1L-GaS/1L-WTe2 by r2SCAN+rVV10 with HSE06 band edges (remark: this method failed a lab check: barrier for holes) → hole barrier from the lower sheet into the upper 2.102 eV
Mo2V3Nb2 (space group R-3m) by MACE-MPA-0 (machine-learned potential) → bulk modulus 222 GPa
KLaHf2O6 (space group P4/mmm) by HSE → formation energy -3.47 eV per atom
KNaLaCl5 (space group C2/c) by r2SCAN+rVV10 → energy above hull 125 meV/atom, cohesive energy 4.05 eV/atom, density 2.46 g/cm³
SnPb3S3Se (space group R3m) by DFT-LDA (remark: without LO-TO splitting) → highest zone-center phonon 233 cm⁻¹
V2MoAu (space group P4/mmm), neutral V-on-Mo antisite, 32-atom cell by r²SCAN → density of states within about 0.4 eV of the Fermi level 1.048 states/eV per atom
Al12Ru4U3 (space group P6_3/mmc) by r²SCAN → states at the Fermi level 0.47 per eV per atom
Ga8FeZr2 (space group P4/mmm) by r2SCAN with spin–orbit coupling → orbital moments (spins along c, Zr) -0.001 μB, orbital moments (spins along a, Zr) -0.003 μB
monoclinic chromium triiodide by r2SCAN+U+rVV10 → bulk over shear modulus 1.58, longitudinal sound speed 2.49 km/s, transverse sound speed 1.46 km/s, mean sound speed 1.62 km/s, Debye temperature 148 K, minimum lattice thermal conductivity 0.28 W/(m K)
FeSi-type cobalt monosilicide by r2SCAN+DMFT at 600 K with a fixed double counting → magnetic ions' share of the states at the poorer edge of the gap by DMFT, taken as 0 if there is no gap or a wide band sets it 0.00 %
amorphous Sn53Zn47 oxide by r2SCAN+rVV10 (remark: a learned potential made the glass) → harmonic heat capacity (500 K) 0.482 J/(g K), harmonic heat capacity (600 K) 0.496 J/(g K)
AlGa2Au4Sr (space group R-3m) by r²SCAN → field gradient Vzz (Sr) -0.52 ×10²¹ V/m², field gradient's asymmetry (Sr) 0.00, quadrupole coupling size (Sr) 3.82 MHz, highest NQR line (Sr) 0.637 MHz, field gradient Vzz (Ga) 8.55 ×10²¹ V/m², field gradient's asymmetry (Ga) 0.00
ThSi2-type YSi2 (space group I41/amd) by r2SCAN+SOC → volume 19.2 Å³ per atom; vs observed: YSi2 (P6/mmm): volume 17.53 Å³/atom (diffraction)
Zn7CaO8 (space group P3m1), Hg substituting for Zn (HgZn) (site 3 of 3), 14.3% Hg substitution by WC → computed widest gap near the Fermi level 0.644 eV, computed gap between filled and empty levels 0.644 eV
IrNiAgF6 (space group P-31c), at T = 600 K by r2SCAN+U → lattice thermal conductivity 1.1 W/(m K), isotopically pure lattice thermal conductivity 1.1 W/(m K), lattice thermal conductivity in 100 nm grains 1.1 W/(m K), lattice thermal diffusivity 0.40 mm²/s, isochoric heat capacity 2.79 MJ/(m³ K), heat capacity weighted anharmonic linewidth percent of frequency 7.3
AlCa2Sr (space group P4/mmm), (1 1 0) surface plane, thickness t = 5.3 Å by vdW-DF3-opt2 (remark: doubtful: it includes the strain energy of another functional's geometry) → surface energy 0.57 J/m²